The electron affinity is 0.50 eV for potassium (K), 0.025 eV for calcium (Ca), 0.18 eV for scandium (Sc), 0.076 eV for titanium (Ti), 0.53 eV for vanadium (V) and 0.68 eV for chromium (Cr).